{"formula": "TaMoN", "sg": "R3m", "xc": "PW91", "density of states within about 0.2 eV of the Fermi energy [states/eV per atom]": 0.596, "mean Fermi velocity ⟨vF⟩ [10⁵ m/s]": 4.019}
{"formula": "cadmium monoxide", "sg": "Fm-3m, #225", "case": "biaxially strained by -1.5% in the (111) plane", "xc": "GGA-PBE", "remark": "doubtful", "density of states within about 0.2 eV of the Fermi energy [states/eV per atom]": 0.037}
{"formula": "Cu2AgNi", "sg": "I4/mmm, #139", "xc": "GGA-PBE", "remark": "doubtful", "density of states within about 0.2 eV of the Fermi energy [states/eV per atom]": 0.432}
{"formula": "Bi2CrS2Te2", "case": "2D sheet", "xc": "LDA (VWN)", "density of states within about 0.2 eV of the Fermi energy [states/eV per atom]": 0.555, "electron spin polarization in an energy window around EF [%]": 99.84, "largest atomic spin magnetic moment [μB]": 3.545}
{"formula": "Cr3Mo", "sg": "Cmmm, #65", "case": "ε_[010] = +2%, uniaxial", "xc": "GGA-PBEsol", "density of states within about 0.2 eV of the Fermi energy [states/eV per atom]": 0.776, "mean Fermi velocity ⟨vF⟩ [10⁵ m/s]": 4.711, "strain energy per atom [meV atom⁻¹]": 5.016, "applied uniaxial stress (σ > 0 for tension) [GPa]": 6.271}
{"formula": "CuAuGe2", "sg": "P-3m1, #164", "case": "lattice fixed to that of AuCuSn2", "xc": "GGA-PBE", "density of states within about 0.2 eV of the Fermi energy [states/eV per atom]": 0.419, "mean Fermi velocity ⟨vF⟩ [10⁵ m/s]": 9.257}
{"formula": "Ca3SnN", "sg": "Pm-3m", "xc": "PBEsol+SOC", "density of states within about 0.2 eV of the Fermi energy [states/eV per atom]": 0.698}
{"formula": "gamma-molybdenum monocarbide", "sg": "P-6m2, #187", "xc": "vdW-DF-C09", "density of states within about 0.2 eV of the Fermi energy [states/eV per atom]": 0.214, "mean Fermi velocity ⟨vF⟩ [10⁵ m/s]": 5.641}
{"formula": "IrO2", "sg": "P42/mnm", "xc": "GGA-PBE", "density of states within about 0.2 eV of the Fermi energy [states/eV per atom]": 0.495}
{"formula": "NbTiO4", "sg": "I-4m2, #119", "xc": "GGA-PBEsol", "density of states within about 0.2 eV of the Fermi energy [states/eV per atom]": 0.571, "electron spin polarization in an energy window around EF [%]": 56.57, "largest atomic spin magnetic moment [μB]": 0.309}
{"formula": "AlZn2Mn3 (110) surface", "sg": "P4/mmm, #123", "case": "5.8 Å thick layer", "xc": "AM05", "density of states within about 0.2 eV of the Fermi energy [states/eV per atom]": 0.777, "electron spin polarization in an energy window around EF [%]": -34.77, "largest atomic spin magnetic moment [μB]": 3.683}
{"formula": "InBAs2", "sg": "P-4m2", "xc": "GGA-PBE", "remark": "doubtful", "density of states within about 0.2 eV of the Fermi energy [states/eV per atom]": 0.033}
{"formula": "AgAu5", "case": "(110) surface slab, ~8 Å thick ({210} of the parent cubic lattice), outermost Au replaced by Pt", "xc": "LDA", "remark": "doubtful", "density of states within about 0.2 eV of the Fermi energy [states/eV per atom]": 0.398}
{"formula": "TiNbMoRh", "sg": "F-43m", "xc": "r²SCAN", "density of states within about 0.2 eV of the Fermi energy [states/eV per atom]": 0.446, "mean Fermi velocity ⟨vF⟩ [10⁵ m/s]": 3.582, "Voigt–Reuss–Hill shear modulus [GPa]": 94.20, "VRH Young's modulus [GPa]": 246.7, "C11 [GPa]": 397.3, "C12 [GPa]": 125.1}
{"formula": "PtZn", "sg": "Pm-3m, #221", "xc": "r²SCAN", "density of states within about 0.2 eV of the Fermi energy [states/eV per atom]": 0.447, "orientationally averaged unscreened plasma frequency [eV]": 7.140, "ρ × λ (directional average) [10⁻¹⁶ Ω m²]": 8.546}
{"formula": "SnHfS2Te2", "case": "2D sheet", "xc": "GGA-PBEsol", "density of states within about 0.2 eV of the Fermi energy [states/eV per atom]": 0.252}
{"formula": "Nb2VC", "sg": "P63/mmc, #194", "xc": "GGA-PBE", "remark": "not the ground state", "density of states within about 0.2 eV of the Fermi energy [states/eV per atom]": 0.837, "electron spin polarization in an energy window around EF [%]": 8.18, "largest atomic spin magnetic moment [μB]": 1.310}
{"formula": "L10 CuAu", "xc": "GGA-PBEsol", "density of states within about 0.2 eV of the Fermi energy [states/eV per atom]": 0.306, "mean Fermi velocity ⟨vF⟩ [10⁵ m/s]": 10.71, "Voigt–Reuss–Hill shear modulus [GPa]": 37.74, "VRH Young's modulus [GPa]": 105.5, "C11 [GPa]": 206.8, "C12 [GPa]": 148.6, "experiment": "CuAu (fcc, Fm-3m): Young's modulus = 102.97 GPa (polycrystal)"}
{"formula": "rock-salt zirconium(III) nitride", "sg": "Fm-3m, #225", "case": "-2.25% biaxial (001) strain at constant perpendicular cell length", "xc": "r²SCAN", "density of states within about 0.2 eV of the Fermi energy [states/eV per atom]": 0.307, "mean Fermi velocity ⟨vF⟩ [10⁵ m/s]": 10.76, "orientationally averaged unscreened plasma frequency [eV]": 9.253, "bare in-plane plasma frequency ωp,ab [eV]": 9.332, "c-axis Drude plasma frequency [eV]": 9.093, "ρ × λ (directional average) [10⁻¹⁶ Ω m²]": 6.444, "experiment": "ZrN (Fm-3m): plasma energy = 7.66 eV (film, 295 K, Drude-Lorentz fit to published optical spectra), plasma energy = 8.07 eV (film, 295 K, Drude-Lorentz fit to published optical spectra)"}
{"formula": "yttrium hexaboride", "sg": "Pm-3m, #221", "case": "lattice fixed to that of LaB6", "xc": "r²SCAN", "density of states within about 0.2 eV of the Fermi energy [states/eV per atom]": 0.122}
{"formula": "NbTa2N3", "sg": "Cm, #8", "case": "biaxially strained by -1.6% in the (001) plane", "xc": "LDA", "remark": "doubtful", "density of states within about 0.2 eV of the Fermi energy [states/eV per atom]": 0.059}
{"formula": "Ti2Nb3HfC6 (100) surface", "sg": "C2/m, #12", "case": "13.3 Å thick layer", "xc": "AM05", "density of states within about 0.2 eV of the Fermi energy [states/eV per atom]": 0.359}
{"formula": "ZrHf2C3", "sg": "P-3m1, #164", "xc": "GGA-PBE", "density of states within about 0.2 eV of the Fermi energy [states/eV per atom]": 0.143}
{"formula": "Ti2CN", "sg": "P-6m2, #187", "xc": "vdW-DF2", "density of states within about 0.2 eV of the Fermi energy [states/eV per atom]": 0.414, "mean Fermi velocity ⟨vF⟩ [10⁵ m/s]": 3.986}